Q: What does PET-OMAD-S (machine-learned potential) give for zinc-blende ZnSe (F$\bar{4}$3m)?
A: The bulk modulus is 62 GPa.
When it is measured, the bulk modulus is 62 GPa (zincblende, ultrasonic).

Task: estimate the DFT (PBE) result for monoclinic lanthanum metaborate (P2$_{1}$).
Answer: bulk modulus 143 GPa

Task: estimate the DFT (PBEsol) result for rock-salt baria.
Answer: bulk modulus 78 GPa
In the lab, it shows a bulk modulus of 66.2 GPa (6-coordinated).

Task: estimate the DFT (PBEsol) result for zinc-blende cadmium(II) telluride (F$\bar{4}$3m) (uniaxial [001] strain of -3%).
Answer: bulk modulus 43 GPa
Experimentally, CdTe (zincblende, F-43m) has a bulk modulus of 42 GPa (powder, high-pressure XRD).

Task: estimate the r2SCAN meta-GGA result for cubic titanium orthosilicate (F$\bar{4}$3m).
Answer: bulk modulus 121 GPa

Q: What does PET-OMat-S (machine-learned potential) give for triclinic Ag$_{2}$Au$_{3}$Pt$_{5}$ (P1)?
A: The bulk modulus is 168 GPa.

Task: estimate the DFT-LDA result for CsCl-type InRh (Pm$\bar{3}$m).
Answer: bulk modulus 188 GPa

Task: estimate the r2SCAN meta-GGA result for tetragonal Ir$_{2}$NiOs$_{2}$ (I4/mmm) (spin-unpolarized).
Answer: bulk modulus 353 GPa

Task: estimate the PET-OMAD-S (machine-learned potential) result for Nb6InSn (Pm-3) (remark: doubtful: the cell is unstable against strain in DFT).
Answer: bulk modulus 150 GPa

Task: estimate the DFT (PBEsol) result for NaCl-type scandium monoarsenide.
Answer: bulk modulus 93 GPa

Q: What does r2SCAN meta-GGA give for hexagonal CRuZr$_{2}$ (P6$_{3}$/mmc)?
A: The bulk modulus is 183 GPa.

Q: What does r2SCAN+rVV10 give for ilmenite-type O$_{3}$SbTl?
A: The bulk modulus is 44 GPa.

Task: estimate the SevenNet-l3i5 (machine-learned potential) result for monoclinic O$_{3}$S$_{2}$Sc$_{4}$Se (C2).
Answer: bulk modulus 98 GPa

Task: estimate the DFT (PBE) result for TmPt$_2$Sn (Fm$\bar{3}$m).
Answer: bulk modulus 126 GPa

Task: estimate the PET-OMat-S (machine-learned potential) result for tetragonal AlCuHf$_{2}$ (P4/mmm).
Answer: bulk modulus 116 GPa

Task: estimate the r2SCAN meta-GGA result for hexagonal CNTi$_{2}$ (P6$_{3}$/mmc).
Answer: bulk modulus 273 GPa

Q: What does r2SCAN meta-GGA give for tetragonal Al$_{2}$NiRh (P4/mmm)?
A: The bulk modulus is 193 GPa.

Q: What does DFT-LDA give for halite (common salt)?
A: The bulk modulus is 33 GPa.
Experiment gives NaCl (Fm-3m) a bulk modulus of 24.7 GPa (halite, 298 K, adiabatic, Voigt-Reuss-Hill average).

Task: estimate the DFT (PBEsol) result for trigonal CHfN$_{2}$Zr$_{2}$ (P$\bar{3}$m1).
Answer: bulk modulus 257 GPa

Q: What does PET-OMAD-S (machine-learned potential) give for tetragonal ordered LaAs$_{0.5}$P$_{0.5}$ (P4/mmm)?
A: The bulk modulus is 76 GPa.

Q: What does r2SCAN meta-GGA give for rhombohedral calcium metastannate (R$\bar{3}$)?
A: The bulk modulus is 138 GPa.
In experiments on CaSnO3 (GdFeO3-type perovskite, Pnma), the bulk modulus is 163 GPa (isothermal, from high-pressure compression).

Q: What does r2SCAN+rVV10 give for orthorhombic As$_{2}$Cs$_{2}$Ni (Cmcm)?
A: The bulk modulus is 23 GPa.

Q: What does r2SCAN+rVV10 give for MgInBr3 (Pnma)?
A: The bulk modulus is 21 GPa.

Task: estimate the r2SCAN meta-GGA result for hexagonal AgGa$_{3}$Ir$_{2}$Th$_{3}$ (P$\bar{6}$2m).
Answer: bulk modulus 122 GPa